Calculated properties

Calculations on NbS2 (Cm) with PBEsol+DMFT yield an electronic specific-heat coefficient γ of 7.464 mJ/(mol K²). Experiment gives NbS2 (2H, P63/mmc) a Sommerfeld coefficient of 18 mJ/(mol K²) (approximate value). Calculations on Ni3Sn-type Ni3In with PBEsol+DMFT yield an electronic specific-heat coefficient γ of 25.104 mJ/(mol K²). Experiment gives Ni3In (P63/mmc) a Sommerfeld coefficient of 51.6 mJ/(mol K²) (with the phonons' share taken from Ni₃Sn, at a low temperature, from the heat capacity, on a sintered polycrystal). Calculations on Pd2AgSn2 (P-3m1) with PBEsol+DMFT yield an electronic specific-heat coefficient γ of 3.570 mJ/(mol K²). With PBEsol+DMFT, we obtain for gamma′-Ni3Al an electronic specific-heat coefficient γ of 20.920 mJ/(mol K²). Experiment gives it a Sommerfeld coefficient of 26 mJ/(mol K²) (Cu3Au type). Calculations on Al3NiPt (P3m1) with PBEsol+DMFT yield an electronic specific-heat coefficient γ of 2.565 mJ/(mol K²). With PBEsol+DMFT, we obtain for the (0001) surface of CoCu4 (R-3m) (10.3 Å film) an electronic specific-heat coefficient γ of 43.340 mJ/(mol K²). With PBEsol+DMFT, we obtain for Co2SeS (P-3m1) an electronic specific-heat coefficient γ of 12.120 mJ/(mol K²). With PBEsol+DMFT, we obtain for NbAl3 (P4/mmm) an electronic specific-heat coefficient γ of 4.700 mJ/(mol K²). With PBEsol+DMFT, we obtain for HfIrPtNi (Pmmm) an electronic specific-heat coefficient γ of 13.852 mJ/(mol K²). Calculations on VRuCo2 (P4/mmm) with PBEsol+DMFT yield an electronic specific-heat coefficient γ of 14.548 mJ/(mol K²). Calculations on Nb2NiAl8 (P4/mmm) with PBEsol+DMFT yield an electronic specific-heat coefficient γ of 13.15 mJ/(mol K²). Calculations on a lacunar spinel V4GeSe8(001) slab (F-43m) (10.0 Å film) with PBEsol+DMFT yield an electronic specific-heat coefficient γ of 103.25 mJ/(mol K²). With PBEsol+DMFT, we obtain for a ScPdSi(001) slab (Pnma) (3.7 Å film) an electronic specific-heat coefficient γ of 7.236 mJ/(mol K²). Calculations on Nb3Tl (Pm-3n) with PBEsol+DMFT yield an electronic specific-heat coefficient γ of 16.932 mJ/(mol K²). With PBEsol+DMFT, we obtain for TiIn (P4/mmm) an electronic specific-heat coefficient γ of 5.512 mJ/(mol K²). With PBEsol+DMFT, we obtain for Sc2Ru3Sn (C2/m) an electronic specific-heat coefficient γ of 12.036 mJ/(mol K²). With PBEsol+DMFT, we obtain for FeCr2S4 (C2/m) (at 6 GPa) an electronic specific-heat coefficient γ of 16.415 mJ/(mol K²). Calculations on Ti2Pd2Sn (R-3m) with PBEsol+DMFT yield an electronic specific-heat coefficient γ of 22.525 mJ/(mol K²). Calculations on AgNi7 (P4/mmm) (on the lattice of AgCu7) with PBEsol+DMFT yield an electronic specific-heat coefficient γ of 224.88 mJ/(mol K²). Calculations on W2V2S5Te3 (Pm) (-2.25% biaxial strain in the (100) plane, other dimensions held) with PBEsol+DMFT yield an electronic specific-heat coefficient γ of 20.80 mJ/(mol K²). Calculations on a sheet of NiCuS4 (C2/c) (2 layers) with PBEsol+DMFT yield an electronic specific-heat coefficient γ of 14.388 mJ/(mol K²). With PBEsol+DMFT, we obtain for CaFe2C2 (I4/mmm) (at 6 GPa) an electronic specific-heat coefficient γ of 6.255 mJ/(mol K²). Calculations on V3HfSSe7 (Cm) with PBEsol+DMFT yield an electronic specific-heat coefficient γ of 57.55 mJ/(mol K²). Calculations on MoSeTe (P3m1) with PBEsol+DMFT yield an electronic specific-heat coefficient γ of 2.637 mJ/(mol K²).